Computed values

- MgIn2Se2S2 (space group R-3m): DD-RSH-CAM with spin-orbit coupling theoretical excess of the least direct gap over the band gap by DD-RSH-CAM 0.00 eV
- HfMoTc2 (space group Fm-3m): PBEsol energy of formation -0.27 eV/atom
- face-centered tetragonal indium metal: PW91 resistivity times mean free path, ρλ (in the basal plane) 7.395 10⁻¹⁶ Ω m², resistivity times mean free path, ρλ (along c) 7.881 10⁻¹⁶ Ω m²
- TiRu2Ta (space group P4/mmm): r2SCAN lowest optical phonon at the zone centre (negative if imaginary) 128.5 cm⁻¹, resistivity from phonons at 300 K (in the basal plane) 37.27 μΩ cm, resistivity from phonons at 300 K (along c) 35.51 μΩ cm, electron-phonon coupling constant λ 0.762, electrons' mean free path at 300 K 4.034 nm
- ringwoodite (dimagnesium silicate): PBEsol lowest optical phonon at the zone centre (negative if imaginary) 201.9 cm⁻¹, mean lattice thermal conductivity at 300 K 31.19 W/(m K), mean lattice thermal conductivity at 300 K with a single isotope of each element 32.11 W/(m K); vs measured: Mg2SiO4 (forsterite, Pnma): thermal conductivity = 5.13 W/(m K) (295 K)
- tetragonal LiKS (space group P4/nmm, No. 129): r2SCAN volume 21.5 Å³/atom
- NbTc (space group P4/nmm): r2SCAN theoretical band gap 0.00 eV
- tetragonal Zn$_{3}$CaO$_{4}$ (space group I$\bar{4}$2m, No. 121): PBEsol static permittivity 9.0
- rock-salt barium monosulfide: GW (G0W0@LDA) theoretical band gap 3.58 eV; vs measured: band gap = 3.81 eV (NaCl structure, 2 K, indirect, X-Gamma)
- rhombohedral GaBeAsTe (space group R3m, No. 160): HSE06 theoretical band gap 1.68 eV
- monoclinic ordered Hf$_{0.5}$Zr$_{0.5}$Se$_{1.5}$S$_{1.5}$ (space group Pm, No. 6): r²SCAN+rVV10 energy of formation -1.33 eV/atom
- MgO: MgO with 1 B, 1 C and 1 H added, and 1 O removed, in charge state +2, structure b76620: PBEsol energy from the start -2.13 eV
- WSe$_{2}$ (tungsten(IV) selenide), two-dimensional crystal, 2L, θ = 180°, Se atop Se: rev-vdW-DF2 binding energy of the two layers 0.228 J/m²
- delta-CuTi: PBEsol energy of formation -0.06 eV/atom; vs measured: CuTi (P4/nmm): formation enthalpy = -22.2 kJ/mol (powder, calorimetry)
- (001) alpha-cristobalite germanium(IV) oxide surface, slab thickness = 5.5 Å: PBE surface ionization energy 8.14 eV
- orthorhombic Cs$_{3}$VO$_{4}$ (caesium orthovanadate) (space group Imm2, No. 44): HSE06 theoretical band gap 5.23 eV
- CuAu-ordered In$_{0.5}$Ga$_{0.5}$Sb: PBEsol highest zone-centre vibration of the computed cell 203.7 cm⁻¹, energy of mixing from InSb and GaSb in the F-43m structure 13.60 meV/atom
- cubic ZnPtCa$_{2}$ (space group Fm$\bar{3}$m, No. 225): r2SCAN density 6.41 g/cm³, cohesive energy 3.41 eV/atom, states at Fermi level 0.658 per eV per atom
- cubic U$_{2}$TlKO$_{6}$ (space group Fm$\bar{3}$m, No. 225): r2SCAN shear modulus 68 GPa, Young's modulus 176 GPa
- hexagonal ordered Ti$_{0.5}$Zr$_{0.5}$N (space group P$\bar{6}$m2, No. 187), keeping the HfZrN$_{2}$ lattice: WC density of states within about 0.2 eV of the Fermi level 0.319 states/eV per atom
- cubic ordered Mg$_{0.25}$Cd$_{0.75}$Te (space group P$\bar{4}$3m, No. 215): PET-OMAD-S (machine-learned potential) bulk modulus 38 GPa
- rhombohedral ordered Mg$_{0.5}$Zn$_{0.5}$O (space group R$\bar{3}$m, No. 166), -0.8% uniaxial deformation along [1$\bar{1}$00]: PBEsol lowest optical phonon at the zone centre (negative if imaginary) 158.9 cm⁻¹
- monoclinic LuBa$_{2}$RbSi$_{2}$O$_{8}$ (space group C2/c, No. 15): r2SCAN energy of formation -3.22 eV/atom
- PbFCl-type gadolinium oxide chloride: PBE energy of formation -3.06 eV/atom; vs measured: formation enthalpy = -979 kJ/mol (298 K)